Reported measurements

Experiment gives Sr3Cr2O8 (trigonal R-3m, R-3m, hexagonal axes, 39 atoms per cell, 300 K, powder XRD) a unit cell volume of 542.3 Å³.

Experiment gives V4Zn5 (I4/mmm, Z = 2) a unit cell volume of 255.6 Å³.

Experiment gives TiN (cubic, Fm-3m, 8 atoms per cell, 298 K) a unit cell volume of 76.23 Å³.

Experiments find that PbTe (cubic, Fm-3m, Z = 4, 298 K) has a unit cell volume of 268.6 Å³.

Experiments find that Cs2MgGe3Se8 (P212121, 56 atoms per cell, 293 K, diffraction) has a unit cell volume of 1733 Å³.

Experiment gives NpPd3 (Pm-3m, Z = 1, diffraction) a unit cell volume of 68.67 Å³.

Experiment gives AlN (P63mc, 4 atoms per cell, diffraction) a unit cell volume of 41.71 Å³.

Experiment gives AlP (sphalerite, F-43m, Z = 4, 298 K) a unit cell volume of 162 Å³.

Experiments find that LaVO3 (Pnma, 20 atoms per cell, diffraction) has a unit cell volume of 241.6 Å³.

Experiments find that Li (bcc, Im-3m, 2 atoms per cell, 298 K, isotope 6Li) has a unit cell volume of 43.27 Å³.

Experiment gives KHoH2S2O9 (P21/c, 60 atoms per cell, 293 K, diffraction) a unit cell volume of 746.2 Å³.

Experiment gives NbN (fcc, Fm-3m, Z = 4) a unit cell volume of 84.43 Å³.

Experiment gives Cs2LiScCl6 (12L, R-3m, hexagonal axes, Z = 6, powder X-ray diffraction) a unit cell volume of 1662 Å³.

Experiments find that NbFeSb (F-43m, 12 atoms per cell, polycrystal, 95.1% dense, X-ray diffraction) has a unit cell volume of 210.5 Å³.

Experiments find that YMnO3 (hexagonal, P63cm, Z = 6, 300 K, neutron powder diffraction) has a unit cell volume of 372.1 Å³.

Experiment gives K7AgW4O16 (P63mc, 56 atoms per cell, 296 K, diffraction) a unit cell volume of 1007 Å³.

Experiment gives Tm (hcp, P63/mmc, 2 atoms per cell, 298 K) a unit cell volume of 60.16 Å³.

Experiment gives Y2S2O (P21/c, 20 atoms per cell, 293 K, diffraction) a unit cell volume of 384.1 Å³.

Experiments find that Sr2Al3Si3HO13 (Pnma, Z = 4, diffraction) has a unit cell volume of 939.4 Å³.

Experiments find that H6C5Br2N2 (Cmce, Z = 8, 293 K, diffraction) has a unit cell volume of 1561 Å³.

Experiment gives MgSiO3 (ilmenite type, R-3, hexagonal axes, Z = 6) a unit cell volume of 262.5 Å³.

Experiments find that GdNi5 (P6/mmm, 6 atoms per cell, X-ray diffraction) has a unit cell volume of 82.84 Å³.

Experiment gives CuPd (CsCl type, Pm-3m, 2 atoms per cell) a unit cell volume of 26.73 Å³.

Experiment gives C9H9BrO3 (P21, 44 atoms per cell, 298 K, diffraction) a unit cell volume of 489 Å³.

Experiment gives ZrCr2 (C15, Fd-3m, Z = 8, baked, X-ray diffraction) a unit cell volume of 372.9 Å³.

Experiments find that Dy2AlGe2 (P4/mbm, 10 atoms per cell, 295 K, diffraction) has a unit cell volume of 211.4 Å³.

Experiment gives YbAgSn (P-6m2, 9 atoms per cell, polycrystal, Guinier powder X-ray diffraction) a unit cell volume of 216.7 Å³.

Experiments find that B12As2 (rhombohedral, R-3m, hexagonal axes, Z = 3) has a unit cell volume of 392 Å³.

Experiments find that CS2NF5 (P-1, Z = 2, diffraction) has a unit cell volume of 282.9 Å³.

Experiment gives NaBr (NaCl structure, Fm-3m, 8 atoms per cell, 299 K) a unit cell volume of 213.5 Å³.

Experiments find that Ru12Th11C18 (I-43m, Z = 2, powder) has a unit cell volume of 1247 Å³.

Experiments find that Co2TiSn (Heusler, Fm-3m, Z = 4) has a unit cell volume of 224.4 Å³.